Simulation summary

When rhombohedral ordered ZnS0.2Se0.8 (space group R3m, rhombohedral) is calculated with DFT (r2SCAN), the lattice parameter a is 3.967 Å, the c lattice constant is 48.60 Å, the crystal density is 5.075 g/cm³ and the average nearest-neighbor distance is 2.414 Å. When a Mg substitutional on In in orthorhombic InS (1 out of 16) is calculated with DFT-PBEsol, the lattice parameter a is 4.131 Å, the unit-cell edge length b is 10.94 Å, the c lattice constant is 3.930 Å, the average distance from the dopant site to its 4 nearest neighbors is 2.615 Å and the volumetric strain based on volume per atom is -3.736 %. We ran r2SCAN+D3(BJ) on monoclinic Se4Te3 (space group C2/m, monoclinic) (external pressure of 1.5 GPa) and found that its lattice parameter a is 12.49 Å, its unit-cell edge length b is 3.850 Å, its c lattice constant is 8.976 Å, its crystal density is 5.827 g/cm³, its average nearest-neighbor distance is 2.699 Å and its shortest Se–neighbor distance in the first coordination shell is 2.501 Å. When monoclinic Cu4Ga3O8Sc (space group P2/m, monoclinic) is calculated with DFT (r2SCAN), the lattice parameter a is 5.245 Å, the unit-cell edge length b is 3.030 Å and the c lattice constant is 11.42 Å. We ran HSE06+D3 on monoclinic Br2C4F6Te (space group C2/c, monoclinic) (external pressure of 6 GPa) and found that its lattice parameter a is 8.843 Å, its unit-cell edge length b is 9.793 Å, its c lattice constant is 8.846 Å, its crystal density is 4.015 g/cm³, its average nearest-neighbor distance is 1.576 Å and its shortest F–neighbor distance in the first coordination shell is 1.305 Å. In experiments on PdTi (Pmma), a = 4.55 Å (powder, X-ray diffraction, on the paper's own axes). We ran optB86b-vdW on orthorhombic PdTi martensite and found that its lattice parameter a is 4.557 Å, its unit-cell edge length b is 2.773 Å and its c lattice constant is 4.859 Å. When an Al substitutional on Sn (site 2 of 4) in monoclinic La3Ru2Sn7 (space group P2/m, monoclinic) (1 out of 14) is calculated with DFT (r2SCAN), the lattice parameter a is 4.697 Å, the unit-cell edge length b is 4.722 Å, the c lattice constant is 14.10 Å, the avg. dopant–NN distance is 2.399 Å and the volumetric strain based on volume per atom is -0.943 %. When orthorhombic BCMo2 (space group Cmcm, orthorhombic) is calculated with HSEsol, the lattice parameter a is 3.063 Å, the unit-cell edge length b is 17.234 Å and the c lattice constant is 3.030 Å. We ran DFT (r2SCAN) on an As substitutional on Te (next to 1 Ti and 2 Zr) in a sheet of ordered Zr0.75Ti0.25Te2 (1 out of 24) and found that its lattice parameter a is 7.919 Å, its z_max − z_min of the atomic positions is 3.610 Å, its average distance from the dopant site to its 3 nearest neighbors is 2.582 Å and its per-atom area change ΔA/A_0 is -0.628 %. Experiment gives VN (Fm-3m) a = 4.137 Å (fcc). When rock-salt VN (space group Fm-3m) is calculated with DFT (r2SCAN), the lattice parameter a is 4.161 Å. In experiments on AlIr (Pm-3m), a = 2.988 Å (B2, Ir-rich, nominal 49 at.% Al, ingot alloy, XRD) and the density is 13.709 g/cm³ (X-ray). We ran DFT (r2SCAN) on B2 AlIr and found that its lattice parameter a is 2.994 Å, its crystal density is 13.56 g/cm³, its average nearest-neighbor distance is 2.593 Å, its shortest Ir–neighbor distance in the first coordination shell is 2.593 Å and its longest Ir–neighbour distance in the first coordination sphere is 2.593 Å. When C19H14F6N2 (P-1) is measured, a = 8.858, b = 9.351, c = 11.404 Å (single crystal, 90 K, single-crystal X-ray diffraction, on the paper's own axes). When triclinic C19H14F6N2 (space group P-1, triclinic) (external pressure of 0.5 GPa) is calculated with HSE06+D3, the lattice parameter a is 8.997 Å, the unit-cell edge length b is 8.884 Å, the c lattice constant is 11.24 Å, the crystal density is 1.595 g/cm³, the average nearest-neighbor distance is 1.188 Å and the shortest C–neighbor distance in the first coordination shell is 1.076 Å.